| Compound | Symmetry | System | Functional | Remark | Result | expt. |
|---|---|---|---|---|---|---|
| TiW2CrN4 | P3m1 | P3m1 order with 9% unlike pairs | DFT (r2SCAN) | - | lattice constant a 2.838 Å; lattice constant c 11.04 Å; density 11.29 g/cm³; mean distance to the nearest neighbour 2.115 Å | - |
| O₁₂P₂SeZr₂ | Cc | - | DFT (r2SCAN) | - | mean Bader charge (Zr) 2.82 e; mean Bader charge (P) 3.92 e; mean Bader charge (Se) 3.14 e; mean Bader charge (O) -1.38 e | - |
| C₄₆H₄₄N₆S₂ | P1̄ | - | r2SCAN+D3(BJ) | doubtful | hole mass (harmonic mean over directions) 0.850 m_e | - |
| Bi3GaTe6 | Cmc21 | - | r2SCAN+rVV10 | - | electron mass (along a) 0.12 m_e; electron mass (along b) 0.40 m_e; electron mass (along c) 1.4 m_e | - |
| CaNpO₆Ti | P3̄1c | - | r2SCAN+U | - | magnetisation 0.095 T | - |
| LuCuAl | P-62m | - | DFT (r2SCAN) | - | volume 17.9 Å³ per atom | - |
| elpasolite-type AlF₆H₈N₂Na | - | - | DFT (r2SCAN) | - | shear modulus 18.4 GPa; Young's modulus 48.7 GPa; Poisson ratio 0.32; density 2.27 g/cm³; hydrostatic bulk modulus 46.0 GPa; universal anisotropy index 0.17 | - |
| LaIrAs | I41md | -4.5% uniaxial strain along [100], other dimensions held | DFT (r2SCAN) | - | mean distance to the nearest neighbour 2.671 Å; shortest distance from La to its first shell of neighbours 3.154 Å; longest distance from La to its first shell of neighbours 3.316 Å | - |
| BaCrLi₃N₃ | R3̄ | - | DFT (r2SCAN) | - | hole mass (in the ab plane) 2.5 m_e; hole mass (along c) 2.8 m_e | - |
| Sr3Co(CN)3 | P63/m | S on N's site | r2SCAN with HSE06 band edges | further charges may be stable | emission width at 300 K (hole capture at charge -2) 0.49 eV | - |
| ISSc | Pmmn | - | r2SCAN0 | - | lattice constant a 3.916 Å; lattice constant b 5.068 Å; lattice constant c 9.379 Å | - |
| Bi₃O₇Te | C222₁ | - | DFT (r2SCAN) | - | electrons per atom (filled shells, Te 5p) 1.4; band centre from the Fermi level (filled shells, Te 5p) -7.07 eV; electrons per atom (filled shells, O 2p) 4.9; band centre from the Fermi level (filled shells, O 2p) -4.19 eV | - |
| CdCl₆Zr | P3̄1m | - | r2SCAN+rVV10 | - | field gradient Vzz (Cl) -7.70 ×10²¹ V/m²; field gradient's asymmetry (Cl) 0.24; quadrupole coupling size (Cl) 15.2 MHz; highest NQR line (Cl) 7.68 MHz | - |
| Ni₃Sb | P6₃/mmc | - | hybrid DFT (HSE06) | - | volume 12.5 Å³ per atom | Ni3Sb (Pmmn): volume 13.02 Å³/atom (diffraction) |
| Si-Al-O glass (cation ratio Si:Al = 75:25) | - | - | r2SCAN+rVV10 | a learned potential made the glass | mean Born charge (Al) 2.63 e; mean Born charge (O) -1.62 e; mean Born charge (Si) 3.18 e | - |
| Bi₅CsTi₃ | P6/mmm | - | DFT (r2SCAN) | - | isotropic shear modulus 15.1 GPa; isotropic Young's modulus 37.8 GPa; isotropic Poisson's ratio 0.254; elastic constant C11 83.4 GPa; elastic constant C12 34.0 GPa; elastic constant C13 11.0 GPa | - |